Calculated properties

r²SCAN predicts that Ba1 Ge1 In3 (I4mm) has an absolute value of the nuclear quadrupole coupling constant of germanium of 8.03 MHz and a highest nuclear quadrupole resonance frequency of germanium of 1.34 MHz. r²SCAN gives Cu2CoSiO5 (C2/m) a mean Si–neighbor distance (4 nearest neighbors) of 1.639 angstrom. r²SCAN+rVV10 gives H2 I1 K1 S1 (Pmma) a V$_{zz}$ at the K nucleus of 1.01 ×10²¹ V/m², an EFG asymmetry (K) of 0.55, an absolute value of the nuclear quadrupole coupling constant of potassium of 1.48 MHz, a highest nuclear quadrupole resonance frequency of potassium of 0.776 MHz, a V$_{zz}$ at the H nucleus of 1.96 ×10²¹ V/m² and an EFG asymmetry (H) of 0.15. r²SCAN gives H1 O12 P4 Tb1 (P2$_1$/c) an average volume per atom of 12.9 Å^3/atom. Experiment gives it a volume of 12.79 Å³/atom (293 K, diffraction). HSE06+D3(BJ) predicts that C$_8$H$_8$Br$_4$ (P2$_1$/c) has an average volume per atom of 13.1 Å^3/atom. As measured, C8H8Br4 (P21/c) has a volume of 13.40 Å³/atom (173 K, diffraction). r²SCAN gives KZn2(BO3)Cl2 (R32) (at 300 K) a third- to second-order force ratio F$_3$/F$_2$ in percent at classical thermal displacements of 18. MS2 predicts that Cu2 La1 (P6/mmm) has an average volume per atom of 20.1 Å^3/atom. Experiment gives it a volume of 20.81 Å³/atom (diffraction). GGA-PBEsol predicts that Cs2 Pd2 Pt1 Se4 (Fmmm) has a lowest Γ-point phonon frequency excluding acoustic modes (imaginary reported as negative) of 44.39 1/cm. r²SCAN with HSE06 band edges predicts that Li on Mg's site in Mg2TiO4 (P4122) (site 4c at 0.25 0.25 0.38) has a zero-phonon transition energy for electron capture by the q = 0 defect of 4.16 eV, a relaxation energy for electron capture in charge state 0 of 1.51 eV, an average phonon energy ⟨ħω⟩ for electron trapping at a defect of charge 0 of 61 meV, a lower limit of the Huang-Rhys parameter for electron capture at q = 0 of 24.9, a classical CC-diagram barrier to nonradiative electron trapping by a defect of charge 0 of 1.16 eV and a luminescence band maximum for radiative capture of an electron by the defect with charge 0 of 2.65 eV. r²SCAN gives LuGa (Cmcm) (remark: the magnetic order is undecided) a largest local moment of 0.07 μB, a spontaneous magnetization of 0.05 T, an abs(P(E$_F$)) of 27 % and an energy by which FM order is favored over the best competing order of 3 meV per magnetic atom. HSE06 + spin-orbit coupling predicts that mobile holes (h⁺) in O5 Sn2 Zn1 (Cmcm) has a maximum power factor per unit relaxation time (PF/τ) at 600 K of 54 ×10¹⁰ W/(m K² s) and a maximum power factor per unit relaxation time (PF/τ) at 900 K of 69 ×10¹⁰ W/(m K² s). r²SCAN+U gives Ba2CrAmO6 (Fm-3m) a Ba 5p electron count per atom (filled states) of 5.9, an occupied Ba 5p band centre relative to the VBM of -11.22 eV, a Cr 3d electron count per atom (filled states) of 4.1, an occupied Cr 3d band centre relative to the VBM of -2.17 eV, an Am 6d electron count per atom (filled states) of 1.7 and an occupied Am 6d band centre relative to the VBM of -3.66 eV.